Calculated properties

compound, space group, system, theory, remark, result, measured
FeNb4P, "P4/mcc, no. 124", -, DFT (r2SCAN), -, magnetic moment 0.21 μB/atom, -
AgLaCaSeS2, "Pnma, no. 62", -, DFT (r2SCAN), -, volume 23.9 Å³/atom, -
MoTi2Hf, "Immm, no. 71", -, DFT (r2SCAN), -, mean Bader basin volume (Hf) 18.4 Å³; mean Bader basin volume (Ti) 13.9 Å³; mean Bader basin volume (Mo) 25.6 Å³, -
zinc-blende CdTe, F-43m, "Se on Te's site, in the growth that favours it most", r²SCAN+rVV10 with HSE06 band edges, -, formation energy with Fermi level in mid gap 0.09 eV, -
Hg2CuBS4, "I-4, no. 82", -, HSE06+SOC, -, undoped conductivity over relaxation time (900 K) 0.0031 ×10¹⁸ per Ω m s, -
Zn9Cu2Zr3, "Immm, no. 71", -, DFT (r2SCAN), -, unscreened plasma energy of free electrons 3.44 eV; least unscreened plasma energy over polarisations 2.73 eV; lowest plasmon 14.08 eV; plasmonic quality −ε1/ε2 at 633 nm 0.14; sunlight absorbed by an opaque piece 42 %; daylight through a 10 nm film 27 %, -
Cs3Na3Bi2, P3m1, -, r²SCAN+rVV10, -, electron mass (in the ab plane) 0.11 m_e; electron mass (along c) 0.18 m_e, -
Hg2CdZn3S6, "P1, no. 1", -, DFT (r2SCAN), -, transverse speed of sound in a polycrystal 2.066 km/s; elastic Debye temperature 244.9 K, -
AlPt12Cr3, "P4/mmm, no. 123", -, DFT (r2SCAN), -, bulk modulus 240 GPa, -
wurtzite ZnTe, -, "magnesium incorporated on the zinc sublattice, on 1 of 18 sublattice sites", hybrid DFT (HSE06), -, computed widest gap near the Fermi level 2.204 eV; computed gap between filled and empty levels 2.204 eV, "ZnTe (P63mc): band gap = 2.3 eV (nanostructure, micro-photoluminescence of single nanowires at room temperature)"
TaScO4, "I-4m2, no. 119", uniaxial strain ε = -2.25% along [001], OFR2, -, volume 13.0 Å³/atom, -
RbNaTeCl6, P312, -2.4% uniaxial strain along [1-100], DFT (r2SCAN), -, lattice constant a 6.900 Å; lattice constant c 7.160 Å; density 2.480 g/cm³; mean distance to the nearest neighbour 2.665 Å; shortest distance from Na to its first shell of neighbours 2.775 Å; longest distance from Na to its first shell of neighbours 2.791 Å, -
CaAsO2Cl, "P21/m, no. 11", -, r²SCAN shifted to the HSE06 gap, -, refractive index at long wavelengths 1.87; electronic permittivity 3.49; refractive index at 589 nm 1.90; birefringence at long wavelengths 0.157; birefringence at 589 nm 0.176; Abbe number 34, -
Sn2Cu3Pd4, "C2/m, no. 12", -, WC, -, computed band gap 0.00 eV, -
amorphous La16.5Al14.2Hf7.7O61.5, -, -, r²SCAN+rVV10, a learned potential made the glass; this method failed its lab check; its conductivities tend to be low, Allen-Feldman thermal conductivity at 300 K 0.746 W/(m K); thermal diffusivity at 300 K 0.337 mm²/s, -
Ru2IrO6, P-3m1, -, DFT (PBEsol), -, volume 9.3 Å³/atom, -
IrRu5Nb6, "Cm, no. 8", -, DFT (r2SCAN), -, states at the Fermi level per eV per atom of its element (Nb 4d) 0.50; states at the Fermi level per eV per atom of its element (Ru 4d) 0.39; states at the Fermi level per eV per atom of its element (Ir 5d) 0.35, -
Al6NbHf, "P4/mmm, no. 123", -, DFT (r2SCAN), -, formation energy -0.45 eV/atom, -
AlRhY, "P-62m, no. 189", -, DFT (r2SCAN), -, mean Bader basin volume (Y) 15.0 Å³; mean Bader basin volume (Rh) 29.9 Å³; mean Bader basin volume (Al) 12.3 Å³, -
Ga2Zn7Sc3, "R-3m, no. 166", -, DFT (r2SCAN), -, "electrons per atom (filled shells, Sc 3d) 2.1; band centre from the Fermi level (filled shells, Sc 3d) -1.48 eV; electrons per atom (filled shells, Zn 3d) 9.9; band centre from the Fermi level (filled shells, Zn 3d) -7.68 eV; electrons per atom (filled shells, Ga 4s) 1.4; band centre from the Fermi level (filled shells, Ga 4s) -6.84 eV", -
CaIrInSn, Amm2, -, DFT (r2SCAN), -, width of hyperbolic range 0.00 eV; mean interband ε2 from 800 to 2500 nm 27, -
Zr2TaZn, Pmmm, -, DFT (r2SCAN), -, colour CIELAB (L*) 79; colour CIELAB (a*) 4; colour CIELAB (b*) 1; colour CIELAB (C*) 4, -
CuPd3Fe, "Cmcm, no. 63", -, PBEsol+DMFT, -, largest lasting moment of a d shell in the paramagnet 2.977 μB; largest instantaneous moment of a d shell 3.083 μB, -
CuSeO4, Pnma, -, DFT (r2SCAN), -, percent change of axes for 1 percent of volume (a) 0.04; percent change of axes for 1 percent of volume (b) 0.46; percent change of axes for 1 percent of volume (c) 0.51, -
HfO2, -, "migration of the titanium interstitial, polar orthorhombic, net charge +4", RPA+ on HSE06's orbitals, this method missed its lab check, migration barrier (along [0 0 1]) 2.61 eV, -
Zn4CdSe4S, "I-4, no. 82", -, r²SCAN+rVV10, -, magnetic moment 0.00 μB/atom, -
Al4Fe5Ge, "P4/mmm, no. 123", -, MACE-MPA-0 (machine-learned potential), without LO-TO splitting, highest zone-center phonon 300 cm-1, -
AlIr4Ca2Ge3, "P-4m2, no. 115", -, DFT (r2SCAN), -, nearest neighbours (Ir–Ge) 2.47 Å; nearest neighbours (Ir–Al) 2.50 Å; nearest neighbours (Ca–Ge) 3.17 Å, -
Pt6NiCo2, "Fmmm, no. 69", -, DFT (r2SCAN), -, elastic constant (C11) 351 GPa; elastic constant (C12) 182 GPa; elastic constant (C13) 213 GPa; elastic constant (C22) 319 GPa; elastic constant (C23) 184 GPa; elastic constant (C33) 348 GPa, -
TiP, P63/mmc, -, DFT (r2SCAN), -, permittivity at 633 nm (ε1) 5.7; permittivity at 633 nm (ε2) 14, -
Al3ZnCo2, "P4/mmm, no. 123", "(110) slab, 8.1 Å slab", hybrid DFT (HSE06), doubtful: it includes the strain energy of another functional's geometry, surface energy 1.32 J/m2, -
Mo3V3Sb2, "R32, no. 155", -, DFT (r2SCAN), -, computed band gap with spin-orbit coupling 0.00 eV, -